Computed values

## NTi$_{2}$ [R-3m], with the lattice vectors of Hf$_{2}$N
PBEsol+DMFT results
electronic specific heat coefficient: 8.904 mJ/(mol K²)

## Hf4ZrN4 [I4/m]
r2SCAN meta-GGA results
ΔE$_{hull}$: 46 meV per atom
cohesion energy: 7.31 eV atom⁻¹
density of states at the Fermi level: 0.42 per eV per atom
bare electronic specific heat coefficient γ: 8.82 mJ/(mol K²)
mass per unit volume: 12.24 g/cm³
formation energy E$_{f}$ calculated with spin–orbit coupling (SOC): -1.721 eV atom⁻¹

## AsSe$_{2}$Ti$_{2}$ [R-3m]
r²SCAN+rVV10 results
ΔE$_{hull}$: 29 meV per atom
cohesion energy: 4.85 eV atom⁻¹
density of states at the Fermi level: 0.50 per eV per atom
bare electronic specific heat coefficient γ: 5.85 mJ/(mol K²)
mass per unit volume: 5.43 g/cm³

## non-crystalline Ge$_{0.26}$Sb$_{0.43}$Te$_{0.31}$
r²SCAN+rVV10 results
remark: a learned potential made the glass
S$_{vib}$ at room temperature: 5.58 k_B per atom
ZPE: 20.3 meV per atom

## Mg$_{2}$NbO$_{3}$ [C2/m]
PBEsol+DMFT results
electronic specific heat coefficient: 15.780 mJ/(mol K²)

## BaAl2S4 [I422]
DFT (PBEsol) results
isobaric heat capacity at room temperature: 154.07 J/(mol K)
S_298.15: 201.25 J/(mol K)
zero-frequency electronic refractive index (directional average): 2.158
n$_{e}$ − n$_{o}$: 0.086

## Ni$_{9}$SiTi$_{2}$ [P4/mmm]
r2SCAN meta-GGA results
ΔE$_{hull}$: 5 meV per atom
cohesion energy: 5.11 eV atom⁻¹
density of states at the Fermi level: 0.17 per eV per atom
bare electronic specific heat coefficient γ: 4.8 mJ/(mol K²)
mass per unit volume: 8.17 g/cm³

## pyrite-type RuTe$_{2}$
r2SCAN meta-GGA results
C$_{V}$,m at 50 K: 18.6 J/(mol K)
C$_{V}$,m at 100 K: 47.7 J/(mol K)
C$_{V}$,m at 200 K: 66.3 J/(mol K)
C$_{V}$,m at 298 K: 70.8 J/(mol K)
C$_{V}$,m at 600 K: 73.8 J/(mol K)
C$_{V}$,m at 1000 K: 74.4 J/(mol K)
expt.: heat capacity 72.42 J/(mol K) (powder, 298.15 K, adiabatic calorimetry)

## La3Ni6Rh2Pt [R-3m]
r2SCAN meta-GGA results
ΔE$_{hull}$: 91 meV per atom
cohesion energy: 5.11 eV atom⁻¹
density of states at the Fermi level: 0.69 per eV per atom
bare electronic specific heat coefficient γ: 19.4 mJ/(mol K²)
mass per unit volume: 9.93 g/cm³
formation energy E$_{f}$ calculated with spin–orbit coupling (SOC): -0.421 eV atom⁻¹

## grumiplucite (Bi$_{2}$HgS$_{4}$)
r²SCAN+rVV10 results
C$_{V}$,m at 50 K: 67.9 J/(mol K)
C$_{V}$,m at 100 K: 114.8 J/(mol K)
C$_{V}$,m at 200 K: 153.3 J/(mol K)
C$_{V}$,m at 298 K: 163.8 J/(mol K)
C$_{V}$,m at 600 K: 171.5 J/(mol K)
C$_{V}$,m at 1000 K: 173.6 J/(mol K)

## Pd$_{3}$SbZn [P2$_{1}$/m]
r2SCAN meta-GGA results
ΔE$_{hull}$: 77 meV per atom
cohesion energy: 3.69 eV atom⁻¹
density of states at the Fermi level: 0.38 per eV per atom
bare electronic specific heat coefficient γ: 4.45 mJ/(mol K²)
mass per unit volume: 10.51 g/cm³
formation energy E$_{f}$ calculated with spin–orbit coupling (SOC): -0.422 eV atom⁻¹

## Y5Hf3N8 [R-3m]
r²SCAN, harmonic results
r2SCAN vibrational entropy at 298 K: 331 J/(mol K)
max. phonon frequency at q = 0 (r2SCAN, without NAC): 613 cm⁻¹
phonon ω$_{min}$ (r2SCAN, negative if imaginary, else 0): 0 cm⁻¹
lowest Γ-point optical phonon frequency (r2SCAN, negative if imaginary): 114 cm⁻¹
mode-averaged phonon frequency ω$_{avg}$ from the r2SCAN meta-GGA: 315 cm⁻¹
r2SCAN-calculated energy of zero-point motion: 58.6 meV per atom

## ScSiTi [P4/nmm], (001) surface plane, 7.2 Å slab
PBEsol+DMFT results
electronic specific heat coefficient: 8.481 mJ/(mol K²)

## KAgBr3 [R-3c]
r²SCAN+rVV10 results
ΔE$_{hull}$: 9 meV per atom
cohesion energy: 2.71 eV atom⁻¹
density of states at the Fermi level: 0.26 per eV per atom
bare electronic specific heat coefficient γ: 3.10 mJ/(mol K²)
mass per unit volume: 4.38 g/cm³

## Cu$_{8}$Ge [I4/mmm]
r²SCAN, quasi-harmonic to first order, at constant pressure, with the electrons' part, if any results
r2SCAN-calculated heat capacity Cp at room temperature: 222.3 J/(mol K)

## Ti6C3O2 [C2/m]
r2SCAN meta-GGA results
ΔE$_{hull}$: 0.0 meV per atom
cohesion energy: 6.83 eV atom⁻¹
density of states at the Fermi level: 0.31 per eV per atom
bare electronic specific heat coefficient γ: 7.9 mJ/(mol K²)
mass per unit volume: 4.98 g/cm³

## MnSbTi [P4/nmm], sheared by +2.25% between the [001] and [100] axes
PBEsol+DMFT results
electronic specific heat coefficient: 5.277 mJ/(mol K²)

## ordered Hf$_{0.5}$Zr$_{0.5}$Al$_{2}$ [F-43m]
r2SCAN meta-GGA results
ΔE$_{hull}$: 5 meV per atom
cohesion energy: 4.96 eV atom⁻¹
density of states at the Fermi level: 0.20 per eV per atom
bare electronic specific heat coefficient γ: 1.41 mJ/(mol K²)
mass per unit volume: 6.03 g/cm³
formation energy E$_{f}$ calculated with spin–orbit coupling (SOC): -0.555 eV atom⁻¹

## CaTe$_{3}$Y$_{2}$ [P-3m1]
r²SCAN+rVV10 results
ΔE$_{hull}$: 19 meV per atom
cohesion energy: 4.74 eV atom⁻¹
density of states at the Fermi level: 0.39 per eV per atom
bare electronic specific heat coefficient γ: 5.52 mJ/(mol K²)
mass per unit volume: 5.58 g/cm³
formation energy E$_{f}$ calculated with spin–orbit coupling (SOC): -1.666 eV atom⁻¹

## ordered GaSb$_{0.25}$As$_{0.75}$ [P-43m]
r²SCAN+rVV10 results
300 K volume: 24.11 Å³ per atom
theoretical density at a temperature of 300 K: 5.38 g/cm³
static-lattice bulk modulus: 69 GPa
modulus of hydrostatic compression at a temperature of 0 K: 68 GPa
modulus of hydrostatic compression at a temperature of 300 K: 67 GPa
heat capacity at constant pressure (T = 300 K): 47.0 J/(mol K)

## PdRh$_{2}$Te$_{6}$ [C2/m]
r²SCAN+rVV10 results
ΔE$_{hull}$: 29 meV per atom
cohesion energy: 3.86 eV atom⁻¹
density of states at the Fermi level: 0.37 per eV per atom
bare electronic specific heat coefficient γ: 7.74 mJ/(mol K²)
mass per unit volume: 8.15 g/cm³
formation energy E$_{f}$ calculated with spin–orbit coupling (SOC): -0.400 eV atom⁻¹

## amorphous Co64B26Ta10
r2SCAN meta-GGA results
remark: a learned potential made the glass
S$_{vib}$ at room temperature: 2.93 k_B per atom
ZPE: 52.6 meV per atom

## AmNaS$_{2}$ [R-3m]
r2SCAN meta-GGA results
ΔE$_{hull}$: 0.0 meV per atom
cohesion energy: 4.16 eV atom⁻¹
density of states at the Fermi level: 0.57 per eV per atom
bare electronic specific heat coefficient γ: 5.36 mJ/(mol K²)
mass per unit volume: 5.79 g/cm³
formation energy E$_{f}$ calculated with spin–orbit coupling (SOC): -1.882 eV atom⁻¹

## AsNi$_{5}$Te$_{2}$ [I4/mmm], freestanding sheet, 2-layer slab
PBEsol+DMFT results
electronic specific heat coefficient: 16.872 mJ/(mol K²)

## cubic MgO$_{2}$
DFT (PBEsol) results
lowest zone-centre optic mode frequency (negative when imaginary): 216.3 cm⁻¹
directionally averaged linear coefficient of thermal expansion (CTE) at room temperature: 8.713 ppm/K
Grüneisen γ(300 K): 1.122
isobaric heat capacity at room temperature: 54.66 J/(mol K)
S_298.15: 43.20 J/(mol K)

## Co$_{3}$Nb [I4/mmm], pressure: 6 GPa
PBEsol+DMFT results
electronic specific heat coefficient: 25.016 mJ/(mol K²)

## SrAu6In2Al2 [C2/m]
r2SCAN meta-GGA results
ΔE$_{hull}$: 51 meV per atom
cohesion energy: 3.57 eV atom⁻¹
density of states at the Fermi level: 0.33 per eV per atom
bare electronic specific heat coefficient γ: 8.5 mJ/(mol K²)
mass per unit volume: 11.48 g/cm³
formation energy E$_{f}$ calculated with spin–orbit coupling (SOC): -0.457 eV atom⁻¹

## Ca$_{4}$Ni [Pm-3m]
PBEsol+DMFT results
electronic specific heat coefficient: 8.785 mJ/(mol K²)

## BiPd$_{2}$Se$_{3}$ [P-3m1]
r2SCAN meta-GGA results
ΔE$_{hull}$: 59 meV per atom
cohesion energy: 3.36 eV atom⁻¹
density of states at the Fermi level: 0.46 per eV per atom
bare electronic specific heat coefficient γ: 6.42 mJ/(mol K²)
mass per unit volume: 8.16 g/cm³
formation energy E$_{f}$ calculated with spin–orbit coupling (SOC): -0.335 eV atom⁻¹

## MoV$_{5}$ [Cmmm]
r2SCAN meta-GGA results
ΔE$_{hull}$: 12 meV per atom
cohesion energy: 4.88 eV atom⁻¹
density of states at the Fermi level: 1.34 per eV per atom
bare electronic specific heat coefficient γ: 18.90 mJ/(mol K²)
mass per unit volume: 7.08 g/cm³

## Ag$_{2}$RhZr [I4/mmm]
r2SCAN meta-GGA results
ΔE$_{hull}$: 84 meV per atom
cohesion energy: 4.57 eV atom⁻¹
density of states at the Fermi level: 0.26 per eV per atom
bare electronic specific heat coefficient γ: 2.44 mJ/(mol K²)
mass per unit volume: 10.03 g/cm³

## AgInRh$_{2}$Sc$_{4}$ [R-3m]
r2SCAN meta-GGA results
ΔE$_{hull}$: 95 meV per atom
cohesion energy: 4.69 eV atom⁻¹
density of states at the Fermi level: 0.54 per eV per atom
bare electronic specific heat coefficient γ: 10.24 mJ/(mol K²)
mass per unit volume: 6.74 g/cm³